In experiments on unstrained ZrC (Fm-3m), the volume is 12.98 Å³/atom (298 K, diffraction). Calculations on cubic zirconium(IV) carbide ((001) in-plane biaxial strain of +0.75%) with PET-OMAD-S (machine-learned potential) yield a mean atomic volume of 12.9 Å³/atom. Calculations on sulvanite copper niobium selenide (P$\bar{4}$3m) with GGA-PBEsol (remark: without LO-TO splitting) yield a highest phonon wavenumber at q = 0 (without LO–TO splitting) of 316 cm^-1. Calculations on Al$_2$Be$_2$Y (P4/nmm) with r²SCAN yield an E$_{form}$ of -0.23 eV atom⁻¹. Calculations on CrGdSrO$_4$ (C2/m) with r2SCAN+U yield a largest atom-resolved magnetic moment of 6.86 μB, a magnetic polarization J of 0.91 T and a ferromagnetic stabilization energy relative to the lowest competing magnetic order of -42 meV per magnetic atom. Calculations on NaCuNb2S4 (P2/m) with r²SCAN yield a ΔE vs. competing phases of 33 meV/atom. When unstrained SiO2 (P3221) is measured, the volume is 12.55 Å³/atom (diffraction). Calculations on α-quartz silicon(IV) oxide (P3$_1$21) ((0001) in-plane biaxial strain of +1.2%) with GGA-PBEsol yield a mean atomic volume of 13.2 Å³/atom. With r²SCAN, we obtain for MnAlSi (Fdd2) a ρ$_{calc}$ of 4.93 g/cm3 and a cohesive energy E$_c$ of 4.09 eV atom⁻¹. With r²SCAN, we obtain for Re5Os2B4 (R-3m) a magnetization M of 0.00 μB per atom.